La2ScTe2S2 [I4/mmm], (100) surface, 9.5 Å film by DFT (r2SCAN) → workfunction 3.1 eV
Ca3GdNP2 [Immm] by DFT-PBEsol → elastic Debye temperature θ_D 416.4 K
amorphous Ta60Hf35N5 by DFT (r2SCAN) (remark: a learned potential made the glass; some cells are partly ordered) → ρ 14.8 g/cm3
rutile SnO2 [P42/mnm], +1.6% uniaxial strain along [110] by AM05 → volume 12 Å^3/atom [expt.: unstrained SnO2 (P42/mnm): volume 11.92 Å³/atom (diffraction)]
Hg₃Se₂Cl₂ [I2₁3], Hg antisite on the Se site, in the growth regime where the defect forms most readily by r2SCAN+rVV10 with HSE06 band edges → formation energy (E_F = E_g/2) 0.84 eV
Zn₂Pt₉Ti [P4/mmm] by DFT (r2SCAN) → Ti 3d PDOS at E_F (states/eV/Ti atom) 0.56, Pt 5d PDOS at E_F (states/eV/Pt atom) 0.81, Zn 3d PDOS at E_F (states/eV/Zn atom) 0.015
Ga₂ZnGeN₄ [Pmn2₁] by DFT (r2SCAN) (remark: without LO-TO splitting) → highest phonon wavenumber at q = 0 (without LO–TO splitting) 753 1/cm
cubic SrF₂(110)/orthorhombic YScO₃(001) junction by r2SCAN+rVV10 with HSE06 band edges → VBO (SrF₂ − YScO₃) -3.84 eV, CBO (SrF₂ − YScO₃) -1.07 eV
SnGeSi6 [Cm] by HISS → calculated minimum direct energy gap 1.325 eV
CsMoS₂O₈ [P3̄] by r2SCAN+U → principal component of the electric field gradient at the cesium site 5.86 ×10²¹ V/m², EFG asymmetry parameter η at the Cs site 0.00, magnitude of e²qQ/h at the Cs site 0.486 MHz, highest zero-field quadrupole resonance frequency of the Cs nuclei 0.104 MHz, principal component of the electric field gradient at the molybdenum site -1.81 ×10²¹ V/m², EFG asymmetry parameter η at the Mo site 0.00
IrF₅ [C2/c], (510) facet, top layer F, then half a layer of F, half a layer of F, F, 2 Ir and 4 F by r2SCAN+rVV10 → outward relaxation of surface F atoms relative to the slab center 0.01 angstrom
Ir₂CaBa₃O₉ [P3̄m1] by DFT (r2SCAN) → logarithmic volume derivative of the magnetic moment 0.10, bulk modulus −V(∂P/∂V) 141 GPa
Ge₂Sn₅C [Pmm2] by GFN1-xTB (tight binding) (remark: doubtful: it relaxed to a cell whose proportions differ from the given one's by over 8%) → minimum optical phonon frequency ω_min at the Γ point (imaginary modes negative) -208.1 1/cm
EuYbHg2Bi4 [I4mm] by r2SCAN+rVV10 → magnitude of the Eu spin magnetic moment with spin-orbit coupling 6.84 μ_B
Eu₄Ge₄O₁₁ [Cmm2] by DFT (r2SCAN) → 5d orbital population per Eu atom (occupied states) 0.9, occupied Eu 5d band center relative to the Fermi level -5.17 eV, 4f orbital population per Eu atom (occupied states) 6.7, occupied Eu 4f band center relative to the Fermi level -0.45 eV, 4s orbital population per Ge atom (occupied states) 0.9, occupied Ge 4s band center relative to the Fermi level -8.04 eV
B replacing Si at the interface between Si(001) and SiO₂, abrupt interface structure, impurity sheet density 0.42×10¹⁴ cm⁻² by DFT (r2SCAN) (remark: an idealized interface; this method failed its lab check) → energy of segregation from the silicon interior to the interface -0.32 eV